Computed values

At the r²SCAN level, cubic germanium telluride [Fm-3m, No. 225] shows an average volume per atom of 26.7 Å³/atom. Experimentally, it has a volume of 26.81 Å³/atom (diffraction).
According to r²SCAN+rVV10, gallium selenide [C2/m, No. 12] (T/K = 300) has an a-axis κ_ph within one 100 nm crystallite of 1.4 W/(m·K), a b-axis lattice thermal conductivity of a single 100 nm grain of 8.7 W/(m·K) and a lattice thermal conductivity κ_L of an individual 100 nm crystallite along the c axis of 1.9 W/(m·K).
At the r²SCAN+rVV10 level, Fe(110) on HfO2(100) (polar orthorhombic hafnia structure) shows an interfacial distance of 1.48 angstrom.
At the r²SCAN level, the Sc₂CrB₆(100) surface [Pbam, No. 55] (top layer B, then half a plane of B and Sc) shows a mean in-plane tensile surface stress of 0.9 N/m.
According to r²SCAN, hexagonal diamond silicon has a thermal-expansion term (dE_g/dT)_TE at 300 K of -0.03 meV/K, a ΔE_g from zero-point lattice expansion of 5 meV and a thermal expansion contribution to the band gap renormalization at 300 K (including zero-point expansion) of -3 meV.
At the r²SCAN level, silver orthotellurate [R-3, No. 148] shows a dE_g/dP of 16.8 meV/GPa, a computed dE_g/d ln V of -1.13 eV, a computed direct band gap deformation potential ∂E_g,dir/∂ln V of -2.53 eV and a B of 67.1 GPa.
According to r²SCAN+rVV10, beta-tin selenide (remark: has imaginary modes; without LO-TO splitting) has a highest Γ-point phonon frequency of 171 cm-1.
At the HSE06 level, a silicon vacancy in orthorhombic antiperovskite Ca₃SiO [Pnma, No. 62] (remark: further charges may be stable) shows a (+2/+1) level relative to the valence band maximum of 0.60 eV, a (+2/+1) level's depth below the conduction band minimum of 0.01 eV, a (+1/0) level relative to the valence band maximum of 0.61 eV and a (+1/0) level's depth below the conduction band minimum of 0.00 eV.
According to r²SCAN + SOC, IrBiAs [P2₁/c, No. 14] (remark: The undoped crystal's own electrons and holes change the coefficient by 10 μV/K or more up to 10¹⁸ per cm³ at 300 K, up to 10²⁰ at 600 K and up to 10²⁰ at 900 K, and the second set's often at heavier doping and lower temperature too. Those values hang on the gap, and on giving electrons and holes the same relaxation time. r2SCAN usually makes a gap too narrow. HSE06 gives these bands a gap of 0.35 eV) has an undoped electrical conductivity over relaxation time along the third principal axis at 300 K of 0.066 ×10¹⁸ per Ω m s, an undoped electrical conductivity over relaxation time along the third principal axis at 600 K of 0.85 ×10¹⁸ per Ω m s and an undoped electrical conductivity over relaxation time along the third principal axis at 900 K of 2.6 ×10¹⁸ per Ω m s.
At the r²SCAN level, Y₄In₅ [P6₃/mcm, No. 193] shows a (ρλ)_max (worst transport axis) of 33.1 ×10⁻¹⁶ Ω m².
According to r²SCAN, K₂PaOsO₆ [Fm-3m, No. 225] has an E_f of -2.43 eV/atom.
According to r²SCAN+rVV10 shifted to the HSE06 gap, plutonium triiodide [Cmcm, No. 63] has a zero-frequency electronic refractive index of 2.30, an optical dielectric constant of 5.29, a RI at 589 nm of 2.61, a Δn(λ → ∞) of 0.183, a birefringence at 589 nm of 0.371 and an absorption threshold for vertical transitions at α = 1 μm⁻¹ of 2.01 eV.
At the r²SCAN level, La₃InSn₃ [C2/m, No. 12] shows an ω_p of 1.83 eV, a Fermi velocity v_F (rms) of 2.33 ×10⁵ m/s, a product of resistivity and mean free path of 37.3 ×10⁻¹⁶ Ω m², an ω_p,min of 1.57 eV, a largest principal plasma frequency of 2.17 eV and a ρλ along the most favorable axis of 26.6 ×10⁻¹⁶ Ω m².
At the r²SCAN level, Ta₂PdPt₉ [P4/mmm, No. 123] shows a L* of 83, a color coordinate a* of 0.00, a CIELAB b* of 3 and a chroma C* of 3.
At the r²SCAN level, Ca₄TiSn₃Si₄O₂₀ [P-1, No. 2] shows an E_above_hull of 1 meV/atom, an atomisation energy per atom of 5.97 eV/atom, a D_calc of 4.29 g/cc and a formation energy per atom including spin-orbit coupling of -2.891 eV/atom.
At the r²SCAN+rVV10 level, HgCdTe₂ [I-42d, No. 122] shows a phonon free energy at 50 K of 14 meV/atom, a phonon free energy at 100 K of 4 meV/atom, a phonon free energy at 200 K of -32 meV/atom, a phonon free energy at 298 K of -79 meV/atom, a phonon free energy at 600 K of -269 meV/atom and a phonon free energy at 1000 K of -581 meV/atom.
According to r²SCAN, LaTaAsO [P4/nmm] has a spin polarization ratio at the Fermi level of 7 %.
According to r²SCAN, a neutral zirconium vacancy in Zr₄MnBi₂ [I4/mcm, No. 140] (Zr-rich) has an energy of formation with atoms fixed at their unrelaxed positions of 2.71 eV and a ΔM_tot of 1.7 Bohr magnetons.
According to r²SCAN+rVV10 shifted to the HSE06 gap, CrUSe₄ [P2/m, No. 10] has a refractive index at 589 nm for light polarized nearly perpendicular to the ab plane of 3.12, a n (λ = 589 nm, E at 10° to a) of 3.88 and a n (E ∥ b, λ = 589 nm) of 4.10.
At the HSE06 level, the KCaClBr₂(110) surface [Cmcm, No. 63] (slab thickness = 12.1 Å) shows a surface electron affinity of 2.02 eV.
At the r²SCAN+rVV10 level, Rb₂CdZn₂S₄ [C2/m, No. 12] shows a n(Rb 4p) per atom summed over filled states of 6.0, an occupied Rb 4p band center relative to the valence band maximum of -10.74 eV, a n(Cd 4d) per atom summed over filled states of 10, an occupied Cd 4d band center relative to the valence band maximum of -7.85 eV, a n(Zn 3d) per atom summed over filled states of 10 and an occupied Zn 3d band center relative to the valence band maximum of -6.38 eV.
At the r²SCAN level, PdRhIrS4 [Imma] shows an E_f of -0.49 eV/atom.
According to r²SCAN, RbCdInF₆ [Imma, No. 74] has an E_above_hull of 56 meV/atom, an atomisation energy per atom of 3.79 eV/atom and a D_calc of 4.10 g/cc.
At the r²SCAN+rVV10 level, Co₂MnGe(110) on a cubic CdS(110) substrate shows a minimum atom–atom distance between film and substrate of 2.21 angstrom and a dipole potential step across the interface of 0.27 eV.